When KMoN₆ (space group R3̄m) is calculated with r2SCAN+rVV10, the crystal density is 2.97 g/cc, the energy relative to competing phases is 151 meV per atom, the cohesive energy per atom is 4.64 eV/atom and the electronic DOS g(EF) is 0.48 per eV per atom. We ran r2SCAN+D4 on Bi₂PtTeSe₄ (space group P3m1) and found that its energy relative to competing phases is 38 meV per atom. We ran rev-vdW-DF2 on an ultrathin sheet of LuTlPI (space group R3m) (2L) and found that its energy of cleavage is 0.27 J/m^2. We ran r2SCAN+rVV10 on Cs₂KAs (space group P6₃/mmc) and found that its Debye sound velocity is 1.54 km/s, its fastest elastic wave speed in any crystal direction is 2.61 km/s, its minimum sound velocity over all directions is 1.29 km/s, its polycrystalline specific acoustic impedance ρv_L is 9.2 MRayl and its amorphous limit of the lattice thermal conductivity at 300 K from the Cahill model is 0.24 W/mK. We ran AM05 on LaB₆ (space group Pm3̄m) and found that its DOS within ~0.2 eV of EF is 0.128 states/eV per atom. When post-perovskite MgGeO₃ is calculated with hybrid DFT (HSE06), the computed minimum direct band gap is 4.75 eV. As measured, MgGeO3 (Pbca) has an optical gap of 5.68 eV (polycrystal, 295 K, diffuse reflectance). We ran hybrid DFT (HSE06) on wolframite-type ScNbO₄ and found that its computed minimum direct band gap is 5.17 eV. In the lab, it shows an optical gap of 4.8 eV (from a fit with excitons, not a Tauc plot, at room temperature, by diffuse reflectance, on a powder). When Ce₂Mn₂Co₁₅ (space group R3̄m) is calculated with DFT (r2SCAN), the net spin moment is 1.53 Bohr magnetons per atom. When Hg3Ta2O2F8 (space group P21/c) is calculated with r2SCAN+rVV10, the net spin moment is 0.00 Bohr magnetons per atom. When ScGaAlN₃ (space group P3m1) is calculated with DFT (PBEsol), the me* is 0.46 m₀. We ran DFT (r2SCAN) on Hf₂NbCN₂ (space group P3̄m1) and found that its in-plane ρλ product is 8.062 10⁻¹⁶ Ω m², its bulk resistivity × MFP, c direction is 15.22 10⁻¹⁶ Ω m², its VRH Poisson's ratio is 0.231, its isotropic aggregate VP is 6.713 km/s, its aggregate shear-wave velocity VS is 3.971 km/s and its elastic-constant Debye temperature TD is 578.7 K. We ran DFT (r2SCAN) on Ru₃Al (space group Fm3̄m) (at the lattice parameters of Cu₃Al) and found that its DOS within ~0.2 eV of EF is 0.654 states/eV per atom, its mean carrier speed at the Fermi energy is 3.038 10⁵ m/s, its spin polarisation near the Fermi level is -14.89 % and its highest spin moment of any atom is 0.943 μB. We ran DFT (r2SCAN) on ordered Ga₀.₂₅Al₀.₇₅As (space group P4̄3m) and found that its computed minimum direct band gap is 1.717 eV. In experiments on Ga0.25Al0.75As (alloy, F-43m), the smallest direct gap is 2.42 eV (300 K, Schottky barrier photoresponse). We ran PET-OMAD-S (machine-learned potential) on ordered LaAs₀.₇₅P₀.₂₅ (space group Pm3̄m) and found that its volume is 28.5 Å3/atom. We ran r2SCAN+rVV10 on ThIF₃ (space group P2₁/m) and found that its computed minimum direct band gap is 2.65 eV. When Cs₂CoO₃ (space group C2/m) is calculated with r2SCAN+U, the energy relative to competing phases is 21 meV per atom. When fluorite-type CoSi₂ (under 8 GPa pressure) is calculated with DFT (r2SCAN), the λep is 0.363 and the mean free path le of conduction electrons at 300 K is 12.28 nm. We ran r2SCAN+rVV10 on CsCaCl₃ (space group R3̄) and found that its formation energy is -2.62 eV/atom. We ran DFT (PBEsol) on TiSi₂ (space group I4/mmm) and found that its crystal density is 4.136 g/cc, its mean distance to the closest neighbouring atom is 2.612 angstrom, its cell length a is 3.168 angstrom, its c is 8.327 angstrom and its smallest separation between any titanium atom and another atom is 2.659 angstrom. In experiments on TiSi2 (Fddd), the density is 4.07 g/cm³. When a (112̄0)-oriented surface of VSiC₂ (space group P3m1) (6.2 Å thick) is calculated with DFT (PBEsol), the DOS within ~0.2 eV of EF is 0.467 states/eV per atom. We ran PBEsol+DMFT at 600 K on spinel HgCr₂O₄ and found that its relative spectral weight of the magnetic ions at the poorer edge of that gap is 0.0 %. When arsenic replacing silicon in CoNi₃Si₈ (space group Pm3̄m) (As doping level: 12.5%) is calculated with RPBE, the DOS within ~0.4 eV of EF is 0.275 states/eV per atom. When NaBi₂InO₆ (space group P2₁) is calculated with DFT (r2SCAN), the computed Eg is 1.64 eV. When AlBAs₂ (space group R3m) (biaxially strained by -2.25% in the (0001) plane, cell otherwise fixed) is calculated with DFT (PBEsol), the mean distance to the closest neighbouring atom is 2.156 angstrom, the minimum first-shell coordination distance d_min of B is 2.060 angstrom and the maximum first-shell B–neighbour separation r_max is 2.173 angstrom. When BaMnO₂ (space group P3₁21) (double counting: following, kelvin: 600) is calculated with PBEsol+DMFT at 600 K, paramagnetic, the computed energy gap of the paramagnetic state from dynamical mean-field theory is 2.6 eV, the largest long-lived local moment of the paramagnet along a single axis from dynamical mean-field theory is 4.7 μB and the maximum instantaneous local moment along a single axis (DMFT) is 4.77 μB. We ran VASP (PBEsol) on a crystal of germanium grown at 700 °C with zinc impurities at a density of 10^15.4 cm⁻³ and found that its log₁₀ of the hole density in cm⁻³ is 18.78, its acceptor level measured from the valence-band edge is 0.0184 eV and its thermodynamic supersaturation is -1.19 eV. When AgPS₃ (space group C2/m) is calculated with DD-r2SCANH with spin-orbit coupling, the DD-r2SCANH minimum direct gap minus fundamental gap is 0.34 eV. When ordered PbGeS₁.₅Se₁.₅ (space group C2/m) is calculated with DFT-LDA, the computed Eg is 0.00 eV. We ran r2SCAN+rVV10 on Ta₂BSe₂ (space group P3̄m1) and found that its exfoliation energy is 24.2 meV Å⁻² and its exfoliation energy per unit area without the van der Waals term is 4.5 meV Å⁻². When antifluorite Na₂Se is calculated with HSE06@PBE, the computed Eg is 2.93 eV. When Sn2Pb7Si (space group R3m) is calculated with MACE-MPA-0 (machine-learned potential), the lowest zone-centre optic mode frequency (negative when imaginary) is 13.08 1/cm. When BaSrHgP₂ (space group P3m1) is calculated with DFT-LDA, the computed Eg is 0.00 eV.